Calculated properties

## Tl2HgSnTe4 (space group I-42m)
DFT-PBEsol results
cell volume per atom: 31 Å³/atom
lab value: volume = 31.54 Å³/atom (175 K, diffraction)